Simulation summary

DFT-r2SCAN predicts that a neutral potassium interstitial in KGaCr2O8 in C2/m, monoclinic (36-atom cell) has a theoretical max. energy gap near E_F of 2.439 eV and a theoretical energy gap between occupied and unoccupied states of 0.000 eV. DFT-HSE06 predicts that an indium atom occupying a gallium lattice site in CuGaO2 in Pna2_1, orthorhombic (6.25% In) (remark: doubtful: the cell isn't fully relaxed) has a theoretical max. energy gap near E_F of 1.008 eV and a theoretical energy gap between occupied and unoccupied states of 1.008 eV. In the lab, undoped CuGaO2 (Pna21) shows a band gap of 1.47 eV (powder, diffuse reflectance absorption edge). DFT (LDA) gives N substituting for O (site 3 of 4) in Mg6CdZnO8 in C2/m (12.5% N) (remark: doubtful: the moment doesn't fit the electron count, so bands are partly filled on this k-mesh) a theoretical max. energy gap near E_F of 1.583 eV and a theoretical energy gap between occupied and unoccupied states of 0.000 eV. DSH gives a neutral phosphorus-on-aluminum antisite (next to 1 As and 3 P) in GaAl3P3As in Amm2, orthorhombic (32-atom cell) a theoretical max. energy gap near E_F of 0.755 eV and a theoretical energy gap between occupied and unoccupied states of 0.469 eV.